compound & space group & system & measured & functional & remark & result \\
\hline
3R-calcium disilicide & #166 & - & resistivity = 33.2 μΩ cm (3-layer polytype, polycrystal, 273 K) & DFT-PBEsol & - & resistivity from phonons at 300 K (in the basal plane) 40.08 μΩ cm; resistivity from phonons at 300 K (along c) 27.68 μΩ cm; electrons' mean free path at 300 K 13.28 nm \\
TaZrC2 & P4/mmm & - & - & DFT-PBEsol & - & resistivity from phonons at 300 K (in the basal plane) 18.19 μΩ cm; resistivity from phonons at 300 K (along c) 14.49 μΩ cm; electron-phonon coupling constant λ 0.580; electrons' mean free path at 300 K 6.338 nm \\
TaW2CN2 & P-6m2 & on the lattice of TaNb2CN2 & - & DFT-r2SCAN & - & resistivity from phonons at 300 K (in the basal plane) 24.78 μΩ cm; resistivity from phonons at 300 K (along c) 24.76 μΩ cm; electron-phonon coupling constant λ 0.458; electrons' mean free path at 300 K 5.905 nm \\
hcp hafnium & - & +2% (0001) biaxial strain & unstrained Hf (P63/mmc): electron–phonon coupling constant = 0.34 (empirical, from tunnelling, Tc and specific heat); unstrained Hf (hexagonal, P63/mmc): resistivity = 32 μΩ cm (single crystal, in the basal plane, 273 K), resistivity = 32.7 μΩ cm (single crystal, along c, 273 K) & DFT-r2SCAN & - & resistivity from phonons at 300 K (in the basal plane) 29.90 μΩ cm; resistivity from phonons at 300 K (along c) 30.06 μΩ cm; electron-phonon coupling constant λ 0.425; electrons' mean free path at 300 K 4.915 nm \\
Mg2Ni3P & #166 & - & - & DFT-PBEsol & - & resistivity from phonons at 300 K (in the basal plane) 25.05 μΩ cm; resistivity from phonons at 300 K (along c) 8.636 μΩ cm; electron-phonon coupling constant λ 0.313; electrons' mean free path at 300 K 7.543 nm \\
NiAs-type lanthanum monoiodide & - & - & - & DFT-PBEsol & - & resistivity from phonons at 300 K (in the basal plane) 20.31 μΩ cm; resistivity from phonons at 300 K (along c) 60.29 μΩ cm; electron-phonon coupling constant λ 0.217; electrons' mean free path at 300 K 10.90 nm \\
sudburyite (palladium antimonide) & #194 & +3% (0001) biaxial strain & - & DFT-PBEsol & - & resistivity from phonons at 300 K (in the basal plane) 15.54 μΩ cm; resistivity from phonons at 300 K (along c) 20.47 μΩ cm; electron-phonon coupling constant λ 0.642; electrons' mean free path at 300 K 6.494 nm \\
L10 titanium aluminide & - & - & TiAl (phase not stated): resistivity = 48.5 μΩ cm (fused sample) & DFT-PBEsol & - & resistivity from phonons at 300 K (in the basal plane) 16.74 μΩ cm; resistivity from phonons at 300 K (along c) 31.46 μΩ cm; electron-phonon coupling constant λ 0.439; electrons' mean free path at 300 K 5.095 nm \\
Pt2Al3 & #164 & +3% (0001) biaxial strain & - & DFT-r2SCAN & - & resistivity from phonons at 300 K (in the basal plane) 6.327 μΩ cm; resistivity from phonons at 300 K (along c) 10.84 μΩ cm; electron-phonon coupling constant λ 0.199; electrons' mean free path at 300 K 24.77 nm \\
hexagonal niobium diboride & - & - & resistivity = 12 μΩ cm (293 K), resistivity = 32 μΩ cm (300 K), electron–phonon coupling constant = 0.36 (polycrystal, by McMillan's formula, McMillan formula from calorimetric Tc and Debye temperature) & DFT-PBEsol & doubtful & resistivity from phonons at 300 K (in the basal plane) 8.622 μΩ cm; resistivity from phonons at 300 K (along c) 8.452 μΩ cm; electron-phonon coupling constant λ 0.688 \\
Zr2CN & #187 & - & - & DFT-PBEsol & - & resistivity from phonons at 300 K (in the basal plane) 28.67 μΩ cm; resistivity from phonons at 300 K (along c) 18.80 μΩ cm; electron-phonon coupling constant λ 0.391; electrons' mean free path at 300 K 8.184 nm \\
BaAl4 & #139 & - & - & DFT-PBEsol & doubtful: the k-mesh, or the interpolation on it, may be too coarse & resistivity from phonons at 300 K (in the basal plane) 18.73 μΩ cm; resistivity from phonons at 300 K (along c) 51.69 μΩ cm; electron-phonon coupling constant λ 0.307; electrons' mean free path at 300 K 11.26 nm \\
hexagonal magnesium diboride & - & under uniaxial strain of -1.6% in the [0001] direction & unstrained MgB2 (AlB2 type, P6/mmm): resistivity = 10 μΩ cm (300 K, clean sample); unstrained MgB2 (P6/mmm): electron–phonon coupling constant = 0.89 (polycrystal, 87.7% dense, by McMillan's formula, McMillan formula with Tc = 39 K) & DFT-r2SCAN & - & resistivity from phonons at 300 K (in the basal plane) 6.303 μΩ cm; resistivity from phonons at 300 K (along c) 5.358 μΩ cm; electron-phonon coupling constant λ 0.663; electrons' mean free path at 300 K 19.71 nm \\
Ti2AlC MAX phase & #194 & under biaxial strain of +3% in the (0001) plane, other dimensions fixed & unstrained Ti2AlC (211 MAX phase, P63/mmc): resistivity = 36 μΩ cm (300 K); unstrained Ti2AlC (P63/mmc): resistivity = 40 μΩ cm (ceramic) & DFT-PBEsol & - & resistivity from phonons at 300 K (in the basal plane) 9.951 μΩ cm; resistivity from phonons at 300 K (along c) 40.60 μΩ cm; electron-phonon coupling constant λ 0.163; electrons' mean free path at 300 K 14.20 nm \\
TiNbB & #156 & fixed TiNbC cell & - & DFT-PBEsol & - & resistivity from phonons at 300 K (in the basal plane) 26.28 μΩ cm; resistivity from phonons at 300 K (along c) 81.67 μΩ cm; electron-phonon coupling constant λ 0.413; electrons' mean free path at 300 K 3.801 nm \\
TaTiC2 & #123 & (1,1) superlattice & - & DFT-r2SCAN & - & resistivity from phonons at 300 K (in the basal plane) 15.61 μΩ cm; resistivity from phonons at 300 K (along c) 14.65 μΩ cm; electron-phonon coupling constant λ 0.528; electrons' mean free path at 300 K 6.429 nm \\
ZrTiC2 & #129 & (2,2) superlattice & - & DFT-PBEsol & - & resistivity from phonons at 300 K (in the basal plane) 24.30 μΩ cm; resistivity from phonons at 300 K (along c) 20.25 μΩ cm; electron-phonon coupling constant λ 0.209; electrons' mean free path at 300 K 16.88 nm \\
WVN & #160 & - & - & DFT-r2SCAN & - & resistivity from phonons at 300 K (in the basal plane) 43.21 μΩ cm; resistivity from phonons at 300 K (along c) 44.11 μΩ cm; electron-phonon coupling constant λ 0.724; electrons' mean free path at 300 K 2.790 nm \\
TiNbN & #156 & - & - & DFT-r2SCAN & - & resistivity from phonons at 300 K (in the basal plane) 39.60 μΩ cm; resistivity from phonons at 300 K (along c) 25.73 μΩ cm; electron-phonon coupling constant λ 0.243; electrons' mean free path at 300 K 9.435 nm \\
hexagonal nickel(II) telluride & - & - & - & DFT-PBEsol & - & resistivity from phonons at 300 K (in the basal plane) 18.06 μΩ cm; resistivity from phonons at 300 K (along c) 13.43 μΩ cm; electron-phonon coupling constant λ 0.484; electrons' mean free path at 300 K 6.067 nm \\
Ni3Y2S2 & #166 & fixed Ni3In2S2 cell & - & DFT-r2SCAN & - & resistivity from phonons at 300 K (in the basal plane) 20.35 μΩ cm; resistivity from phonons at 300 K (along c) 44.73 μΩ cm; electron-phonon coupling constant λ 0.211; electrons' mean free path at 300 K 9.867 nm \\
delta-AuSn & #194 & at a pressure of 4 GPa & AuSn (P63/mmc) at ambient pressure: resistivity = 11.1 μΩ cm (298 K); AuSn (P63/mmc) at ambient pressure: resistivity = 8 μΩ cm (298 K) & DFT-PBEsol & - & resistivity from phonons at 300 K (in the basal plane) 9.480 μΩ cm; resistivity from phonons at 300 K (along c) 12.87 μΩ cm; electron-phonon coupling constant λ 0.468; electrons' mean free path at 300 K 10.88 nm \\
hcp elemental silver & #194 & - & Ag (Fm-3m): resistivity = 1.63 μΩ cm (bulk), resistivity = 1.59 μΩ cm (bulk), electron–phonon coupling constant = 0.1 (empirical, from tunnelling, Tc and specific heat) & DFT-r2SCAN & - & resistivity from phonons at 300 K (in the basal plane) 1.891 μΩ cm; resistivity from phonons at 300 K (along c) 1.942 μΩ cm; electron-phonon coupling constant λ 0.147; electrons' mean free path at 300 K 46.06 nm \\
AlB2-type zirconium diboride & - & - & resistivity = 10 μΩ cm (AlB2-type hexagonal, ceramic, 300 K, four-probe ac resistivity) & DFT-r2SCAN & - & resistivity from phonons at 300 K (in the basal plane) 4.866 μΩ cm; resistivity from phonons at 300 K (along c) 5.938 μΩ cm; electron-phonon coupling constant λ 0.127; electrons' mean free path at 300 K 47.21 nm \\
Nb2TaC3 & #164 & fixed Hf2TaC3 cell & - & DFT-PBEsol & - & resistivity from phonons at 300 K (in the basal plane) 31.24 μΩ cm; resistivity from phonons at 300 K (along c) 31.74 μΩ cm; electron-phonon coupling constant λ 1.037; electrons' mean free path at 300 K 2.727 nm \\
WTaC & #160 & - & - & DFT-r2SCAN & - & resistivity from phonons at 300 K (in the basal plane) 20.15 μΩ cm; resistivity from phonons at 300 K (along c) 22.82 μΩ cm; electron-phonon coupling constant λ 0.568; electrons' mean free path at 300 K 5.093 nm \\
hexagonal tungsten carbide & - & under uniaxial strain of +1.2% in the [0001] direction & unstrained WC (P-6m2): resistivity = 19 μΩ cm & DFT-r2SCAN & - & resistivity from phonons at 300 K (in the basal plane) 14.52 μΩ cm; resistivity from phonons at 300 K (along c) 10.96 μΩ cm; electron-phonon coupling constant λ 0.140; electrons' mean free path at 300 K 26.49 nm \\
Ta3HfC4 & P4/mmm & on the lattice of Ta3TiC4 & - & DFT-PBEsol & - & resistivity from phonons at 300 K (in the basal plane) 16.05 μΩ cm; resistivity from phonons at 300 K (along c) 13.51 μΩ cm; electron-phonon coupling constant λ 0.625; electrons' mean free path at 300 K 5.989 nm \\
ZrVC2 & #166 & - & - & DFT-r2SCAN & - & resistivity from phonons at 300 K (in the basal plane) 72.72 μΩ cm; resistivity from phonons at 300 K (along c) 43.93 μΩ cm; electron-phonon coupling constant λ 1.069; electrons' mean free path at 300 K 2.113 nm \\
IrAl2 & P4/mmm & - & - & DFT-r2SCAN & - & resistivity from phonons at 300 K (in the basal plane) 6.633 μΩ cm; resistivity from phonons at 300 K (along c) 13.46 μΩ cm; electron-phonon coupling constant λ 0.437; electrons' mean free path at 300 K 18.14 nm \\
bcc tantalum metal & - & +3% (001) biaxial strain & unstrained Ta (Im-3m): resistivity = 12.5 μΩ cm, resistivity = 13.1 μΩ cm (polycrystal, 293 K, handbook value), electron–phonon coupling constant = 0.69 (tunnelling) & DFT-PBEsol & - & resistivity from phonons at 300 K (in the basal plane) 16.14 μΩ cm; resistivity from phonons at 300 K (along c) 13.83 μΩ cm; electron-phonon coupling constant λ 1.062; electrons' mean free path at 300 K 3.201 nm \\
β-Sn & I41/amd & at 8 GPa & Sn (I41/amd) at ambient pressure: resistivity = 13.1 μΩ cm (single crystal, along c, at normal temperature), electron–phonon coupling constant = 0.6 (by McMillan's formula); Sn (tetragonal, I41/amd) at ambient pressure: resistivity = 9.9 μΩ cm (single crystal, in the basal plane, 293 K) & DFT-PBEsol & - & resistivity from phonons at 300 K (in the basal plane) 5.283 μΩ cm; resistivity from phonons at 300 K (along c) 7.814 μΩ cm; electron-phonon coupling constant λ 0.532; electrons' mean free path at 300 K 14.79 nm \\